DFT results

## monoclinic barium zirconium oxide Ba2Zr6O13 (C2/m, #12)
DFT (r2SCAN) results
Ba 5d projected DOS at the Fermi level (states/eV per Ba atom): 0.030
Zr 4d projected DOS at the Fermi level (states/eV per Zr atom): 0.21
O 2p projected DOS at the Fermi level (states/eV per O atom): 0.016

## TlPdPuS3 (Cmcm)
DFT (r2SCAN) results
net spin moment: 0.00 μB/atom

## CaMg2Au4 (I4/mmm)
DFT (r2SCAN) results
formation energy per atom: -0.67 eV atom⁻¹

## NiPd3Cu4 (P4/mmm)
DFT (r2SCAN) results
free-carrier plasma energy without interband screening: 5.13 eV
smallest eigenvalue of the unscreened plasma frequency tensor: 5.01 eV
negative of the ratio of the real to the imaginary part of the permittivity at 633 nm: 0.53
solar absorptance at zero transmittance: 34 %
fraction of daylight transmitted by a 10-nm-thick film: 25 %
width of the photon-energy range with hyperbolic dispersion: 0.00 eV

## triclinic TlTeS (P1, #1)
WC results
conduction-band effective mass: 0.18 mₑ

## tetragonal barium copper oxide BaCu2O2 (I41/amd, #141), vacancy on the barium sublattice, in the growth that favours it most
r2SCAN with HSE06 band edges results
remark: further charges may be stable
defect formation energy ΔHD,q (q = -2, EF = EV): 2.54 eV

## cubic bismuth iron oxide Bi2Fe2O7 (Fd-3m, #227)
r2SCAN+U results
logarithmic derivative of the magnetic moment with respect to volume: 0.31
bulk modulus (K): 172 GPa

## NaLa2TlTe4 (P2/m), Co substituting for Tl, 1 in 4
vdW-DF-cx results
cell spin magnetic moment: 2 μ_B
maximum local spin moment: 1.770 μ_B

## monoclinic RuSb2S (P21/c, #14)
DFT (r2SCAN) results
net spin moment: 0.00 μB/atom

## orthorhombic rubidium copper tantalum telluride RbCu2TaTe4 (Ama2, #40)
r2SCAN+rVV10 results
hydrostatic pressure coefficient of the energy gap: -78.5 meV/GPa
calculated band gap volume deformation potential: 1.79 eV
calculated aV (lowest direct gap): 1.74 eV
bulk modulus (K): 22.8 GPa

## orthorhombic yttrium nickel selenide Y5Ni2Se2 (Cmce, #64)
DFT (r2SCAN) results
formation energy per atom: -1.02 eV atom⁻¹

## K2AgAuCl5F (Fmm2)
PET-MAD-S 1.6+D3(BJ) (machine-learned potential) results
formation energy per atom: -1.39 eV atom⁻¹

## C14H12ClNO2 (P-1)
r2SCAN+rVV10 results
ΔE_hull: 234 meV per atom
cohesive energy Ec: 5.09 eV atom⁻¹
crystallographic density Dx: 1.54 g/cm3

## orthorhombic Cs2H2FCl3 (Fmm2, #42)
hybrid DFT (HSE06) results
a-axis length: 8.864 angstrom
b-axis lattice constant: 10.17 angstrom
lattice parameter c: 10.36 angstrom
crystallographic density Dx: 2.797 g/cm3
⟨dNN⟩: 1.943 angstrom

## ZnAl2Se4 (I-4)
DD-r2SCANH with spin-orbit coupling results
calculated energy gap: 3.75 eV
measured: band gap = 3.52 eV (at 13 K, by optical spectroscopy, on a single crystal)

## Al0.66Nb0.27Hf0.07O1.805 glass
r2SCAN+rVV10 results
remark: a learned potential made the glass
harmonic specific heat at 100 K: 0.185 J/g·K
harmonic specific heat at 150 K: 0.309 J/g·K
harmonic specific heat at 200 K: 0.415 J/g·K
harmonic specific heat at 250 K: 0.500 J/g·K
harmonic specific heat at room temperature: 0.566 J/g·K
harmonic specific heat at 400 K: 0.655 J/g·K

## monoclinic SrCuSbOSe2 (P21/m, #11), substitutional fluorine on the selenium site, site 2e at 0.58 0.25 0.71
r2SCAN with HSE06 band edges results
ε(-/+) − Ev: 1.04 eV
Ec − ε(-/+): 0.82 eV
ε(2-/-) − Ev: 1.69 eV
Ec − ε(2-/-): 0.18 eV
ε(3-/2-) − Ev: 1.77 eV
Ec − ε(3-/2-): 0.09 eV

## hexagonal praseodymium zinc germanide Pr2Zn6Ge3 (P-62m, #189)
DFT (r2SCAN) results
interband ε2 at 3 eV: 22
interband ε2 at 5 eV: 8.1

## CeMnNi4 (F-43m)
DFT (r2SCAN) results
450 nm reflectance: 59 %
550 nm reflectance: 60 %
633 nm reflectance: 63 %
650 nm reflectance: 64 %

## monoclinic rubidium molybdenum oxide Rb2Mo3O10 (C2/c, #15)
DFT (r2SCAN) results
average volume per atom: 17.6 Å^3/atom

## trigonal BaFeGeO6 (P312, #149)
SevenNet-l3i5 (machine-learned potential) results
average volume per atom: 14.3 Å^3/atom

## alpha-NbO2 (I41/a)
DFT (r2SCAN) results
average volume per atom: 11.8 Å^3/atom
measured: volume = 11.71 Å³/atom (diffraction)

## orthorhombic InVO4(001)/cubic RbH(110), lattice match 2
r2SCAN+rVV10 results
ideal work of separation (W_sep): 1.75 J m⁻²
minimum distance across the interface d_min: 1.72 angstrom
interfacial dipole shift: 1.81 eV

## tetragonal gallium chromium sulfide Ga2CrS4 (I-4, #82)
DFT (r2SCAN) results
largest atomic magnetic moment: 3.32 μ_B
magnetization: 0.00 T
energy of the lowest non-ferromagnetic order relative to the ferromagnetic state: -10 meV per magnetic atom

## monoclinic WMo2 intermetallic (C2/m, #12)
DFT (r2SCAN) results
average volume per atom: 15.7 Å^3/atom

## Cr2HfZr2S8 (C2/m)
PBEsol+DMFT results
largest screened d-shell local moment in the paramagnetic phase: 3.188 μ_B
largest instantaneous d-electron local moment: 3.428 μ_B

## triclinic Ca3RhZn3 intermetallic (P-1, #2), substitutional strontium on the calcium site (8-fold site), 1 in 12
hybrid DFT (HSE06) results
substitutional energy: 0.20 eV

## shandite Co3In2S2
DFT (r2SCAN) results
occupation n_3d per Co atom: 7.9
mean energy of the filled cobalt 3d states measured from the Fermi level: -1.74 eV
occupation n_5s per In atom: 1.3
mean energy of the filled indium 5s states measured from the Fermi level: -5.33 eV
occupation n_5p per In atom: 1.9
occupation n_3p per S atom: 4.5

## tetragonal ordered ZnSn0.5Si0.5P2 (I-4, #82), substitutional aluminum on the silicon site, in the growth that favours it most
r2SCAN with HSE06 band edges results
defect formation energy ΔHD,q (q = 0, EF = EV): 0.91 eV
defect formation energy ΔHD,q (q = -1, EF = EV): 0.95 eV

## cubic potassium nickel silicide K6Ni3Si46 (Pm-3, #200), no spin
hybrid DFT (HSE06) results
crystallographic density Dx: 2.61 g/cm3

## rock salt LiCl, Schottky-type pair of vacancies
hybrid DFT (HSE06) results
formation energy for non-interacting defects with full formal charges: 1.25 eV

## In2BiSe (R-3m)
PET-OMat-S (machine-learned potential) results
remark: without LO-TO splitting
highest Γ-point phonon frequency: 120 cm-1